Computed values

We ran GGA-PBE on LaCo4Mn3O12 (space group Im-3) and found that its magnetic moment per atom is 0.00 Bohr magnetons per atom.
We ran revPBE on SrCaFe2O4 (space group P4/mmm) (1/1 superlattice) and found that its magnetic moment per atom is 0.74 Bohr magnetons per atom.
When CoAl2Si (space group P42/mnm) is calculated with GGA-PBE, the calculated density is 3.94 g cm⁻³, the formation energy with respect to competing phases is 110 meV atom⁻¹, the cohesion energy is 4.40 eV/atom and the density of states at the Fermi level is 0.48 per eV per atom.
When ordered Ga0.5Al0.5N (space group P4/mmm) ((001)-plane biaxial strain: -2.4%) is calculated with GGA-PBEsol, the bulk elastic modulus is 275 GPa.
We ran HSE on barium bromoiodide (BaIBr) (space group R3m) and found that its calculated E_g^dir is 4.33 eV. As measured, BaIBr (Pnma) has an optical gap of 5.35 eV (exciton peak in VUV luminescence excitation spectrum).
When Sn2PbSi (space group Pmm2) is calculated with GGA-PBE, the calculated band gap E_g is 0.00 eV.
When Mg2HgSSe2 (space group I-4m2) is calculated with PBEsol+D3, the electron effective mass m* is 0.14 m0.
When BaIr2In9 (space group P6/mmm) is calculated with GGA-PBEsol, the resistivity of a square wire of width 8 nm at 300 K is 58.9 micro-ohm cm.
We ran GGA-PBEsol on potassium arsenide (K3As) (space group P63/mmc) and found that its V/N is 36.6 Å3/atom. In experiments on it, the volume is 36.99 Å³/atom (diffraction).
We ran r²SCAN on ZnMnCrO4 (space group P43) and found that its formation energy with respect to competing phases is 23 meV atom⁻¹.
We ran GGA-PBE on AuIn2 (space group Fm-3m) (at 2 GPa) and found that its electronic density of states near the Fermi level (within about 0.2 eV) is 0.336 states/eV per atom and its mean Fermi velocity ⟨v_F⟩ is 11.54 10⁵ m/s.
When CdAl2S4 (space group P-42c) is calculated with r²SCAN, the V/N is 22.8 Å3/atom. In the lab, CdAl2S4 (I-4) shows a volume of 22.82 Å³/atom (diffraction).